Formula & Symmetry & System & Functional & Remark & Result & experiment \\
\hline
Ag2HgI4 & I-4 & (110) surface, ending in half a plane of AgI2 over I, from the bulk band edges & hybrid DFT (HSE06) & - & surface ionization potential (IP) 6.91 eV & - \\
O6 V2 Zn1 & P1̄ & - & DFT (r2SCAN) & - & theoretical minimum vertical gap between the valence and conduction bands 2.60 eV & O6 V2 Zn1 (C2/m): smallest direct gap 2.6 eV (powder, diffuse reflectance) \\
rutile SnO₂ & P4₂/mnm & - & r2SCAN with spin–orbit coupling & - & undoped electrical conductivity over relaxation time at 900 K 9.1e-05 ×10¹⁸ per Ω m s & - \\
Fe1 Hf1 Si1 & P6̄2m & - & DFT (r2SCAN) & - & ρ × λ (worst axis) 63.9 ×10⁻¹⁶ Ω m² & - \\
C₂₈H₃₄N₄ & P1̄ & - & r2SCAN+rVV10 & - & avg. Bader vol. (C) 9.6 Å^3; avg. Bader vol. (H) 6.8 Å^3; avg. Bader vol. (N) 13.2 Å^3 & - \\
CdMg2SSe2 & Imm2 & - & PET-MAD-S 1.6+D3(BJ) (machine-learned potential) & - & highest phonon frequency at q = 0 for the cell used in the calculation 352.1 1/cm & - \\
As1 Ga1 In1 N1 & R3m & (0001) biaxial strain, ε = -3% & N12 & - & lowest zone-centre optic mode frequency (negative when imaginary) 20.22 1/cm & - \\
ordered Sc₀.₅Ga₀.₅N & Cm & +2% [010] uniaxial strain, lateral dimensions fixed & hybrid DFT (HSE06) & - & lowest zone-centre optic mode frequency (negative when imaginary) 135.9 1/cm & - \\
Cu1 Hf1 Sc2 & P4/mmm & - & PBEsol+SOC & - & D(E) averaged from about 0.4 eV below to about 0.4 eV above EF 1.136 states/eV per atom & - \\
3R-LaCuO₂ & - & (0001) biaxial strain, ε = -1.2% & DD-r2SCANH & - & theoretical Eg (direct) 4.891 eV & - \\
CuSbS₂(001) on top of RbLuSe₂(101̄4) & - & - & r2SCAN+rVV10 & - & work per unit area to separate the interface into two free surfaces 0.45 J m⁻²; minimum distance across the interface d_min 2.43 angstrom; interface dipole potential step ΔV 0.56 eV & - \\
amorphous 58.2Al₂O₃·23.6Na₂O·18.2SiO₂ & - & - & r2SCAN+rVV10 & a learned potential made the glass & average Born effective charge of Al 2.57 e; average Born effective charge of Na 1.08 e; average Born effective charge of O -1.73 e; average Born effective charge of Si 3.00 e & - \\
Bi1 P1 Y2 & P4/nmm & - & DFT (PBEsol) & - & E_f -0.93 eV/atom & - \\
ordered Sn₁.₅Si₁.₅Pb & Amm2 & - & mBEEF & - & cell volume per atom 30.1 Å³/atom & - \\
Cr1 Mg1 N4 Zn2 & Pmn2₁ & - & r2SCAN with spin–orbit coupling & - & spin splitting ΔEVB 0.00 meV; CB spin splitting 0.00 meV & - \\
Cd3Mg3S5Te & P3m1 & - & DFT (PBEsol) & - & lowest zone-centre optic mode frequency (negative when imaginary) 20.46 1/cm & - \\